{"compound": "pyrochlore Tc2Sm2O7", "system": "at 300 K", "method": "DFT-r2SCAN", "percentage ratio of third-order to harmonic forces under classical thermal sampling": 14, "four-phonon percentage of the total scattering rate of heat-carrying phonons": 13, "wave-like tunneling share of κ_L in percent": 12}
{"compound": "V2Mg2BaO8", "space_group": "R-3, No. 148", "method": "DFT-HSE06", "calculated energy gap [eV]": 5.33}
{"compound": "CrFe14Ge", "space_group": "Cmmm", "method": "DFT-r2SCAN", "plasma energy [eV]": 3.72, "Fermi-surface rms average of v_F [×10⁵ m/s]": 3.19, "ρλ [×10⁻¹⁶ Ω m²]": 14.6, "lowest plasma frequency ω_p [eV]": 3.60, "ω_p,max [eV]": 3.84, "resistivity × MFP along the best axis [×10⁻¹⁶ Ω m²]": 13.9}
{"compound": "HfCu4S4", "space_group": "I-42m, No. 121", "system": "electron carriers", "method": "HSE06 + spin-orbit coupling", "peak relaxation-time-normalized power factor at 300 K [×10¹⁰ W/(m K² s)]": 8.6, "peak relaxation-time-normalized power factor at 600 K [×10¹⁰ W/(m K² s)]": 23, "peak relaxation-time-normalized power factor at 900 K [×10¹⁰ W/(m K² s)]": 42}
{"compound": "Al3GaAs4", "space_group": "P-43m, No. 215", "method": "HSE06 + spin-orbit coupling", "intrinsic conductivity per unit relaxation time (σ/τ) at T = 900 K [×10¹⁸ per Ω m s]": 7.5e-05}
{"compound": "Ag5Ba", "space_group": "P6/mmm, No. 191", "method": "DFT-r2SCAN", "atomic volume [Å³ per atom]": 22.7, "experiment": "volume = 22.42 Å³/atom (diffraction)"}
{"compound": "Mn4Be3Ge3O12S", "space_group": "P-43n, No. 218", "method": "r2SCAN+U", "ratio of bulk modulus to shear modulus": 2.77, "speed of sound (longitudinal) [km/s]": 6.61, "v_t [km/s]": 3.26, "average sound velocity [km/s]": 3.66, "Θ_D [K]": 462, "minimum lattice contribution to the thermal conductivity [W/m·K]": 1.3}
{"compound": "CoVTi2", "space_group": "Fm-3m, No. 225", "method": "DFT-r2SCAN", "unscreened free-electron (Drude) plasma energy [eV]": 3.51, "lowest plasmon energy ħω_pl [eV]": 9.38, "α_s (opaque sample) [%]": 46, "fraction of daylight transmitted by a 10-nm-thick film [%]": 15, "mean imaginary dielectric constant ε₂ due to interband transitions at wavelengths of 800 to 2500 nm": 22}
{"compound": "GaZr4Ge", "space_group": "I422, No. 97", "method": "DFT-r2SCAN", "Zr 4d orbital occupancy per atom": 3.0, "DOS-weighted average of E − E_F over occupied Zr 4d states [eV]": -1.21, "Ga 4s orbital occupancy per atom": 1.1, "DOS-weighted average of E − E_F over occupied Ga 4s states [eV]": -6.29, "Ga 4p orbital occupancy per atom": 2.4, "DOS-weighted average of E − E_F over occupied Ga 4p states [eV]": -2.10}
{"compound": "Si/Si0.6875Ge0.1875Sn0.125 on Si0.6875Ge0.1875Sn0.125(001)", "method": "HSE06 + spin-orbit coupling", "barrier height for holes going from the first layer to the second layer [eV]": -0.214, "calculated bandgap of the first layer [eV]": 0.586, "calculated bandgap of the second layer [eV]": 0.807}
{"compound": "Si (silicon)", "space_group": "Cm, No. 8", "method": "DFT-r2SCAN", "B_0 [GPa]": 87, "experiment": "Si (diamond, Fd-3m): bulk modulus = 97.9 GPa (isothermal)"}
{"compound": "MgLi3", "space_group": "Fm-3m, No. 225", "system": "on the lattice of Li3Tl", "method": "TM", "mean density of states in a window of roughly ±0.2 eV centred on E_F [states/eV per atom]": 0.505, "avg. Fermi velocity v_F [10⁵ m/s]": 7.505}
{"compound": "Ca2SBr2", "space_group": "R-3m", "method": "r2SCAN+rVV10", "formation energy [eV per atom]": -2.36}
{"compound": "MgGeP2 (magnesium germanium phosphide)", "space_group": "I-42d, No. 122", "system": "(001) surface plane, half a layer of P termination above MgGe", "method": "DFT-r2SCAN", "E_SS − E_V (filled surface states) [eV]": 0.56, "bulk CBM minus lowest unoccupied surface-state energy [eV]": 0.68, "tensile surface stress τ averaged over in-plane directions [N/m]": 1.3}
{"compound": "Bi3O4I", "space_group": "P4/mmm, No. 123", "method": "DFT-PBEsol", "average electron effective mass [m_e]": 0.21}
{"compound": "CuAl2-type NiTa2", "space_group": "I4/mcm, No. 140", "system": "(110) surface plane, Ta termination above 2 Ni and, on the other side, 2 Ta termination above Ta", "method": "DFT-r2SCAN", "mean specific surface energy [J/m^2]": 2.96, "average isotropic surface stress (positive = tensile) [N/m]": 2.8}